compound; symmetry; theory; remark; result; experiment
L12 FePt3; Pm-3m; GGA-PBEsol; in its own antiferromagnetic order; magnetic moment per atom 0.00 μB per atom; FePt3 (disordered fcc, Fm-3m): saturation moment per atom 1 μB (disordered by cold working, low temperature)
FeRh(100) [Pm-3m]/KMnF3(100) [Pm-3m]; -; r2SCAN+rVV10; -; "closest atomic contact across the interface 2.13 angstrom; interface dipole barrier 0.508 eV"; -
Ag2GePbS4; #40; r²SCAN; -; "magnitude of the Ge quadrupole coupling constant 7.23 MHz; highest Ge NQR frequency 1.13 MHz"; -
NbO-type molybdenum mononitride; -; r²SCAN; -; bulk modulus B0 333 GPa; MoN (P63mc): bulk modulus 360 GPa (polycrystal, ultrasonic velocities)